DFT results

ZnAuLi3 (space group No. 15), in the Pd3AuZn lattice
functional: DFT-PBEsol
DOS near EF (about ±0.2 eV): 0.329 states/eV per atom

Ru7Ge2Si5 (space group P4/mmm)
functional: AM05
DOS near EF (about ±0.4 eV): 0.184 states/eV per atom

BaMnF4 (space group I4/mcm)
functional: r²SCAN+SOC
MAE density: 0.10 MJ/m³
magnetocrystalline anisotropy energy: 0.063 meV per magnetic atom

Sn4Mo3ReW4 (space group No. 38)
functional: DFT (LDA)
DOS near EF (about ±0.4 eV): 0.438 states/eV per atom

MnK2Br2F2 (space group No. 139)
functional: r²SCAN+U
energy offset ΔE to the next same-spin valence band: 0.51 eV

SbSe2 (space group No. 12)
functional: HSE06+SOC
S_undoped(600 K) with DOS scattering: -876 μV K⁻¹
S_undoped(900 K) with DOS scattering: -568 μV K⁻¹

rubidium niobate (RbNbO3) (space group No. 99), vacant Nb site
functional: r²SCAN with HSE06 band edges
N_unpaired (q = -5): 0.00

Pt12NiO16 (space group No. 2)
functional: r²SCAN+U
net magnetization: 0.07 μB per atom

V2W4Mo3 (space group P-3m1)
functional: DFT-r2SCAN
R(450 nm): 56 %
R(550 nm): 56 %
R(633 nm): 59 %
R(650 nm): 60 %

AuRhMn2 (space group No. 47)
functional: DFT-r2SCAN
maximum ρλ over the transport axes: 41.3 ×10⁻¹⁶ Ω m²

non-crystalline 86GeO2–14TiO2 (mol%)
functional: r²SCAN+rVV10
remark: a learned potential made the glass
mass density: 3.563 g/cm3
Young modulus: 44.812 GPa
average coordination number of the cations: 4.115
mean bond length ⟨d⟩: 1.764 Å
formation energy per atom: -1.922 eV/atom

RuCoCaGe2 (space group No. 119), [001] axis strained uniaxially by +2.4%
functional: DFT-PBEsol
DOS near EF (about ±0.2 eV): 0.633 states/eV per atom
E_strain: 3.345 meV per atom
σ (uniaxial, tension positive): 2.635 GPa

CdCu2SiSSe3 (010) (space group No. 8), film 4.0 angstroms in thickness
functional: DFT-HSE06
CBM depth below vacuum: 3.45 eV

LaMg2Ni2 (space group C2/m)
functional: DFT-r2SCAN
electron occupation of the 5d subshell per lanthanum atom: 2.7
EF-referenced center of mass of the occupied La 5d partial DOS: -2.17 eV
electron occupation of the 4f subshell per lanthanum atom: 0.2
EF-referenced center of mass of the occupied La 4f partial DOS: -1.54 eV
electron occupation of the 3d subshell per nickel atom: 9.0
EF-referenced center of mass of the occupied Ni 3d partial DOS: -1.80 eV

AgZn4Ga (space group C2/m)
functional: DFT-r2SCAN
maximum ρλ over the transport axes: 10.7 ×10⁻¹⁶ Ω m²

Tc4PuAs2 (space group No. 65)
functional: DFT-r2SCAN
absolute local spin moment on Pu including SOC: 4.78 μB

NpCu2Na2S4 (space group No. 12)
functional: DFT-r2SCAN
mean atomic volume: 19.9 Å³/atom

Ba2CrN3 (space group P-1)
functional: DFT-r2SCAN
closest Cr–N contact distance: 1.70 Å
closest Ba–N contact distance: 2.77 Å

ordered YW0.5Mo0.5 (space group No. 99)
functional: DFT-r2SCAN
DOS near EF (about ±0.2 eV): 0.944 states/eV per atom
mean magnitude of the group velocity on the Fermi surface: 3.307 10⁵ m/s
direction-averaged ωp: 4.043 eV
in-plane Drude plasma frequency: 4.401 eV
Drude plasma frequency for light polarized along c: 3.211 eV
directionally averaged resistivity–mean free path product: 12.79 10⁻¹⁶ Ω m²

ordered Hf0.2Ti0.8S0.8Se1.2 (space group No. 156), [1-100] axis strained uniaxially by -1.2%
functional: r²SCAN+D3(BJ)
DOS near EF (about ±0.4 eV): 0.284 states/eV per atom
E_strain: 1.232 meV per atom
σ (uniaxial, tension positive): -1.497 GPa

NiAs-type SnIr (11-20) (space group No. 194)
functional: DFT-r2SCAN
E_vac − EF: 4.71 eV

hexagonal tungsten carbide
functional: r²SCAN+D3
stiffness matrix element C33: 1017 GPa
stiffness matrix element C44: 324 GPa
stiffness matrix element C66: 252 GPa
observed: C33 = 972 GPa (single crystal), C44 = 328 GPa (single crystal, ultrasonic pulse-echo)

K3AlAs2 (space group P-1), interstitial Al, in the growth that favours it most
functional: r²SCAN+rVV10 with HSE06 band edges
ΔHf (EF = E_VBM + Eg/2): 1.41 eV

YSbSe3 (space group No. 11), vacant Sb site
functional: r²SCAN+rVV10 with HSE06 band edges
(2−/3−) CTL above the VBM: 0.43 eV
(2−/3−) CTL below the CBM: 0.91 eV